Calculated properties

formula, space group, system, method, result, expt.
CoAuSe2, "P21/m, no. 11", -, r2SCAN, energy above the convex hull 0.0 meV per atom; energy of cohesion 3.56 eV atom⁻¹; DOS at the Fermi level 0.05 per eV per atom; band value of the electronic specific heat coefficient 0.44 mJ/(mol K²); density 8.71 g/cc; formation energy per atom including spin-orbit coupling -0.251 eV atom⁻¹, -
CsGa7, "R-3m, no. 166", -, r2SCAN, energy above the convex hull 0.0 meV per atom; energy of cohesion 2.73 eV atom⁻¹; DOS at the Fermi level 0.20 per eV per atom; band value of the electronic specific heat coefficient 3.76 mJ/(mol K²); density 5.60 g/cc, -
MgSb2O4, "P42/mbc, no. 135", -, r2SCAN, vibrational entropy at 50 K 15.4 J/(mol K); vibrational entropy at 100 K 45.5 J/(mol K); vibrational entropy at 200 K 103.6 J/(mol K); vibrational entropy at 298 K 153.3 J/(mol K); vibrational entropy at 600 K 259.0 J/(mol K); vibrational entropy at 1000 K 344.4 J/(mol K), -
V2Ni3Si, "P63/mmc, no. 194", "double counting: fixed, bands: pbesol, kelvin: 600", PBEsol+DMFT at 600 K with a fixed double counting, magnetic-ion contribution to the states at the poorer edge of the DMFT gap (0 if there is no gap or a wide band sets it) 0.00 %; electronic heat capacity coefficient by DMFT 52.2 mJ/(mol K²), -
Ni2AgCuIn2, P3m1, -3% biaxial strain in the (11-20) plane, PBEsol+DMFT, Sommerfeld constant 8.082 mJ/(mol K²), -
Nb5N6, P63/mcm, -, r2SCAN, mean atomic volume Vat (T = 300 K) 11.22 Å³ per atom; density at 300 K 7.38 g/cc; static bulk modulus 287 GPa; bulk modulus K at T = 0 K 281 GPa; bulk modulus K at T = 300 K 278 GPa; constant-pressure heat capacity at 300 K 207 J/(mol K), volume 11.02 Å³/atom (diffraction)
La12Fe6Zn, "Immm, no. 71", -, r2SCAN, energy above the convex hull 169 meV per atom; energy of cohesion 3.90 eV atom⁻¹; DOS at the Fermi level 0.95 per eV per atom; band value of the electronic specific heat coefficient 42.8 mJ/(mol K²); density 6.39 g/cc, -
CrPd6Zn, "P4/mmm, no. 123", -, r2SCAN, energy above the convex hull 14 meV per atom; energy of cohesion 3.94 eV atom⁻¹; DOS at the Fermi level 0.98 per eV per atom; band value of the electronic specific heat coefficient 18.48 mJ/(mol K²); density 10.74 g/cc, -
YIr2B2, "Fddd, no. 70", -, r2SCAN, energy above the convex hull 0.0 meV per atom; energy of cohesion 6.99 eV atom⁻¹; DOS at the Fermi level 0.42 per eV per atom; band value of the electronic specific heat coefficient 5.00 mJ/(mol K²); density 11.29 g/cc; formation energy per atom including spin-orbit coupling -0.830 eV atom⁻¹, -
hexagonal close-packed strontium (Sr), -, -, r2SCAN, S(298.15 K) 55.21 J/(mol K), "Sr (α, Fm-3m): standard entropy 52.3 J/(mol K) (298 K)"
CaIr2Ge2, I4/mmm, -, r2SCAN+DMFT at 600 K with a fixed double counting, magnetic-ion contribution to the states at the poorer edge of the DMFT gap (0 if there is no gap or a wide band sets it) 0.00 %; electronic heat capacity coefficient by DMFT 2.85 mJ/(mol K²), -
Sr2Zn4GeSi3, P-4m2, -, r2SCAN, energy above the convex hull 36 meV per atom; energy of cohesion 3.08 eV atom⁻¹; DOS at the Fermi level 0.18 per eV per atom; band value of the electronic specific heat coefficient 4.2 mJ/(mol K²); density 5.09 g/cc, -
RbZr2Se6, Immm, -, r2SCAN+rVV10, energy above the convex hull 0.0 meV per atom; energy of cohesion 4.59 eV atom⁻¹; DOS at the Fermi level 0.07 per eV per atom; band value of the electronic specific heat coefficient 1.62 mJ/(mol K²); density 5.35 g/cc, -
LiAcCu2Sb2, "P-3m1, no. 164", -, r2SCAN, energy above the convex hull 31 meV per atom; energy of cohesion 3.67 eV atom⁻¹; DOS at the Fermi level 0.07 per eV per atom; band value of the electronic specific heat coefficient 1.02 mJ/(mol K²); density 7.59 g/cc; formation energy per atom including spin-orbit coupling -0.667 eV atom⁻¹, -
CsTcBr6, C2/m, -, r2SCAN+rVV10, energy above the convex hull 97 meV per atom; energy of cohesion 2.89 eV atom⁻¹; DOS at the Fermi level 0.54 per eV per atom; band value of the electronic specific heat coefficient 10.16 mJ/(mol K²); density 4.32 g/cc, -
RbLaSi2Te2O12, P312, -, "a learned potential, harmonic, on a structure that the potential relaxed and DFT didn't", "upper-to-lower edge frequency ratio of the lowest phonon band gap (machine-learning potential, 1 if no gap) 1.07; zero-point energy from a machine-learned potential 81.9 meV per atom; vibrational entropy at 298 K by a learned potential 301 J/(mol K)", -